What is the ionization energy of arsenic? It is 944 kJ/mol. Selenium has an ionization energy of 941 kJ/mol. What is the ionization energy of bromine? It is 1140 kJ/mol. In the gas phase, krypton has an ionization energy of 1351 kJ/mol as a free atom. The element rubidium has an ionization energy of 403 kJ/mol. Tables give the ionization energy of strontium as 549 kJ/mol. Tables give the ionization energy of yttrium as 600 kJ/mol. For zirconium, the ionization energy is 640 kJ/mol. The measured ionization energy of niobium is 652 kJ/mol. For molybdenum, the ionization energy is 684 kJ/mol.